Calculated properties

trigonal BaGa₂H₂ [P3̄m1, no. 164] by LDA -> N(E) within ~0.4 eV of EF 0.064 states/eV per atom
hexagonal Mn₃Fe₃GeP₂ [P6̄, no. 174] by r2SCAN -> volumetric mass density 7.26 g/cm3, energy relative to competing phases -18 meV/atom, cohesive energy Ec 4.24 eV atom⁻¹, density of states at the Fermi energy 0.27 per eV per atom
monoclinic PbBOF₃ [P2₁, no. 4] by r2SCAN (remark: without LO-TO splitting) -> highest Γ-point phonon frequency 1176 cm-1
tetragonal TiSiC₂ [P4̄m2, no. 115] by GW (G0W0 from PBE) (remark: doubtful: the step to a band edge, which was taken from another method's bands, may not hold here) -> calculated minimum direct band gap 1.102 eV
tetragonal ordered Hf₀.₂Zr₀.₈N [I4/m, no. 87] by PET-OMat-S (machine-learned potential) -> bulk elastic modulus 240 GPa
hexagonal CdSe [P6₃/mmc, no. 194] by PBEsol -> N(E) within ~0.2 eV of EF 0.059 states/eV per atom, ΔE relative to the WZ phase 121.4 meV/atom
monoclinic AgMnTeO₆ [C2, no. 5] by PBE -> calculated Eg 0.00 eV
monoclinic ZnAl₂P₂I₂ [C2, no. 5], biaxial ε∥ = +1%, (001) plane by PBE -> calculated minimum direct band gap 1.521 eV
Rb3Au2 [P4/mbm] by r2SCAN -> net magnetization 0.09 Bohr magnetons per atom
orthorhombic K₂NiO₂ [Immm, no. 71] by r2SCAN+rVV10 -> shear modulus 35 GPa, E 91 GPa
RaMg [Pm-3m] by isotropic Eliashberg theory in PBEsol -> superconducting Tc within the isotropic approximation to Eliashberg theory 0.0 K
Cu2O [Pn-3m], at 4 GPa by PET-OMat-S+D3(BJ) (machine-learned potential) -> V/N 12.3 Å^3/atom [experiment: Cu2O (Pn-3m) at ambient pressure: volume = 12.97 Å³/atom (diffraction)]
monoclinic CsAu₃S₂ [C2, no. 5] by HSE06 with spin-orbit coupling -> CBM Rashba splitting coefficient calculated with HSE06 0.59 eV Å, HSE06 single-axis weight of the spin polarisation at the bottom of the conduction band 99 %, overall single-axis fraction of the CBM spin texture (HSE06) 95 %, ΔE_valley (VBM, HSE06) 0.000 meV, direct–fundamental bandgap difference ΔEg in HSE06 with SOC 0.00 eV
trigonal RuRh [P3̄m1, no. 164] by PBE -> ρλ figure of merit for basal-plane transport 4.396 10⁻¹⁶ Ω m², out-of-plane (c-axis) ρλ product 6.337 10⁻¹⁶ Ω m²
orthorhombic Ge₂ON₂ [Cmc2₁, no. 36] by the Bethe-Salpeter equation (on r2SCAN's bands) -> BSE binding energy of the lowest singlet exciton 0.338 eV, E(first bright exciton) − E(S1) 0.000 meV, total oscillator strength f_tot of the first bright exciton 0.30 per nm³, ΔEST 88.0 meV
triclinic KNaMnSi₄O₁₀ [P1̄, no. 2] by r2SCAN+U -> maximum local magnetic moment 4.16 μ_B, μ0M 0.00 T, energy of the lowest non-ferromagnetic order relative to the ferromagnetic state -1 meV per magnetic atom
tetragonal FeAl₃ [P4₂/mnm, no. 136] by r2SCAN -> volumetric mass density 3.73 g/cm3, energy relative to competing phases 18 meV/atom, cohesive energy Ec 4.07 eV atom⁻¹ [experiment: FeAl3 (C2/m): density = 3.896 g/cm³]
LiGeI3 [P1] by HSE06 -> calculated Eg 2.18 eV
CsNbF6 [R-3] by PBE0 -> V/N 20.2 Å^3/atom [experiment: volume = 18.22 Å³/atom (diffraction)]
cubic Laves phase YCo₂ by r2SCAN -> volumetric mass density 7.43 g/cm3, cohesive energy Ec 4.61 eV atom⁻¹, density of states at the Fermi energy 1.028 per eV per atom
cubic ScMgCu₄ [F4̄3m, no. 216] by PBE -> enthalpy of formation -0.24 eV atom⁻¹
LuPdPb [P63mc] by r2SCAN -> enthalpy of formation -0.71 eV atom⁻¹
monoclinic CsCr₅Te₄S₄ [C2/m, no. 12] by PBE -> enthalpy of formation -0.56 eV atom⁻¹
GaP by GFN1-xTB (tight binding) -> V/N 22.5 Å^3/atom [experiment: volume = 20.24 Å³/atom (diffraction)]